Simulation summary

MnPdAs in P-62m | r2SCAN meta-GGA | lightness (L*): 74 | color coordinate a*: 4 | CIELAB b*: 5 | colour coordinate C* (CIELAB): 6
tetragonal TiTaNiAu in P4mm | r2SCAN meta-GGA | absorptive part ε<sub>2</sub> of the interband dielectric function averaged from 800 to 2500 nm: 24
cubic MnNbF<sub>6</sub> in Fm-3m | HSE06 hybrid DFT | size of the largest magnetic moment inside any manganese atomic sphere: 4.26 μ_B | size of the largest magnetic moment inside any niobium atomic sphere: 0.48 μ_B
trigonal WCoP<sub>8</sub> in P-31c | r2SCAN meta-GGA | elastic tensor component C<sub>11</sub>: 323 GPa | elastic tensor component C<sub>12</sub>: 73.0 GPa | elastic tensor component C<sub>13</sub>: 76.4 GPa | elastic tensor component C<sub>33</sub>: 343 GPa | elastic tensor component C<sub>44</sub>: 134 GPa | elastic tensor component C<sub>15</sub>: 22.3 GPa
orthorhombic barium metavanadate in C222, holes | HSE06 + SOC | thermoelectric power at 600 K and a carrier density of 1e+18 cm⁻³: 729 uV/K | thermoelectric power at 600 K and a carrier density of 1e+19 cm⁻³: 531 uV/K | thermoelectric power at 600 K and a carrier density of 1e+20 cm⁻³: 333 uV/K | thermoelectric power at 600 K and a carrier density of 1e+21 cm⁻³: 139 uV/K
amorphous Ge20Se42Te38 | r2SCAN+rVV10 (remark: a learned potential made the glass) | harmonic c<sub>V</sub> at 500 K: 0.255 J/(g K) | harmonic c<sub>V</sub> at 600 K: 0.256 J/(g K)
WTeO6 in P3 | r2SCAN meta-GGA | onset energy of strong light absorption (abs. coeff. 10/μm): 3.161 eV | reflectance (589 nm): 19.71 % | n at 589 nm: 2.597 | extinction coefficient κ (λ = 589 nm): 0.000 | n at 193 nm: 1.351 | extinction coefficient κ (λ = 193 nm): 1.075
monoclinic CsVBr<sub>6</sub> in C2/m | PET-OMat-S (machine-learned potential) (remark: without LO-TO splitting) | ω<sub>max</sub>(Γ): 231 cm⁻¹
Im-3m Fe(110) on Amm2 KNbO3(010) | r2SCAN+rVV10 with HSE06 band edges (remark: this method failed a lab check: a barrier's change between two metals on one substrate) | Schottky barrier Φ<sub>n</sub>: 0.00703 eV | Schottky barrier Φ<sub>p</sub>: 3.28 eV
NaNiCl₄ (sodium nickel chloride) in P1̄, no. 2 | HSE06 hybrid DFT | size of the largest magnetic moment inside any nickel atomic sphere: 1.12 μ_B | size of the largest magnetic moment inside any chlorine atomic sphere: 0.10 μ_B
orthorhombic Al<sub>3</sub>B<sub>2</sub>As<sub>5</sub> in Imm2, -1.5% biaxial strain in the (100) plane | HSE06 hybrid DFT | lowest optical phonon frequency at Γ (imaginary shown as negative): 79.71 cm⁻¹
triclinic C<sub>28</sub>H<sub>24</sub>N<sub>2</sub>O<sub>4</sub>S<sub>4</sub> in P-1 | r2SCAN+rVV10 | atomic volume: 10 A^3/atom; vs experiment: volume = 10.78 Å³/atom (296 K, diffraction)
trigonal LiBaFeF<sub>6</sub> in P312 | r2SCAN+U | Fe atomic magnetic moment μ(Fe): 4.09 μ_B | F atomic magnetic moment μ(F): 0.09 μ_B
Na2TaVS4 in P-6 | DFT (PBEsol) | orientationally averaged effective hole mass (harmonic average): 1.135 m₀ | relative energy vs. P-6m2 ordering: -1.487 meV atom⁻¹
monoclinic C<sub>16</sub>H<sub>14</sub>O<sub>5</sub> in P2<sub>1</sub> | r2SCAN+rVV10 | C 2p electron count per atom (filled states): 2.7 | C 2p-band center vs. VBM (occupied states): -4.32 eV | H 1s electron count per atom (filled states): 0.6 | H 1s-band center vs. VBM (occupied states): -5.27 eV | O 2p electron count per atom (filled states): 4.5 | O 2p-band center vs. VBM (occupied states): -4.06 eV
monoclinic scandium sesquiselenide in P2<sub>1</sub>/m | DFT (PBEsol) | atomic volume: 24 A^3/atom